Simulation summary

| compound | space group | method | mean atomic volume [Å3/atom] | experiment |
|---|---|---|---|---|
| rhombohedral LaOF | #166 | DFT-r2SCAN | 15.9 | volume = 15.96 Å³/atom (diffraction) |